PBE run on B1 LiCl finished: Poisson's ratio (Hill average) = 0.235, longitudinal speed of sound in a polycrystal = 5.360 km/s, transverse speed of sound in a polycrystal = 3.152 km/s, elastic Debye temperature = 404.3 K [observed: Poisson's ratio = 0.245 (298 K), longitudinal speed of sound = 5.26 km/s (298 K), transverse speed of sound = 3.108 km/s (rock salt, 300 K, Hill average of single-crystal constants, ultrasonic pulse), Debye temperature = 398 K (300 K, from elastic constants, elastic origin inferred)]
r²SCAN+U run on LiCuNiF5 in C2/c finished: largest altermagnetic splitting = 0.14 eV, mean altermagnetic splitting = 0.029 eV, lead of the best altermagnetic order over the best other = 2.0 meV per magnetic atom